DFT results

| formula | space group | system | lab value | functional | result |
|---|---|---|---|---|---|
| P42/nmc ZrO2(001) on R-3m Sr3V2O8(01-12) | - | - | - | r2SCAN+rVV10 | work of separation per unit area 0.948 J m⁻²; minimum distance across the interface d_min 2.09 angstrom; interface dipole Δ 1.64 eV |
| Lu4NiGa12 | Im-3m, #229 | - | - | r²SCAN | shear modulus G 59.7 GPa; modulus of elasticity 147 GPa; Poisson ratio (ν) 0.23; ρ 8.97 g/cm^3; bulk modulus under hydrostatic loading 90.0 GPa; universal elastic anisotropy index 0.01 |
| Rb3TlF7 | Cm, #8 | - | - | r²SCAN | magnetization 0.053 T; P(EF) -100 % |
| Nb3GaGe | Pmc2_1, #26 | - | - | r²SCAN | ρ 8.37 g/cm^3; formation energy ΔEcp relative to the most competing phases -5 meV/atom; cohesive energy of the solid 5.71 eV atom⁻¹; density of states at the Fermi level 0.33 per eV per atom |
| Cu4P3Se4 | P-1 | (011) surface, ending in Se over Cu | - | r²SCAN | perpendicular relaxation of the outermost selenium atoms away from the slab's central plane 0.07 angstrom |
| ZrPd2Pt | Cmcm, #63 | - | - | r²SCAN | density of states at the Fermi level 0.28 per eV per atom |
| tungstenite (tungsten(IV) sulfide) | P6_3/mmc, #194 | - | volume 17.68 Å³/atom (diffraction) | r2SCAN+rVV10 | cell volume per atom 18 Å³/atom |
| RuRhCdSn | F-43m | on the lattice of RuRhZnSn | - | SOGGA11 | lowest q = 0 optical phonon frequency ν_opt (minus sign if imaginary) 175.2 cm-1 |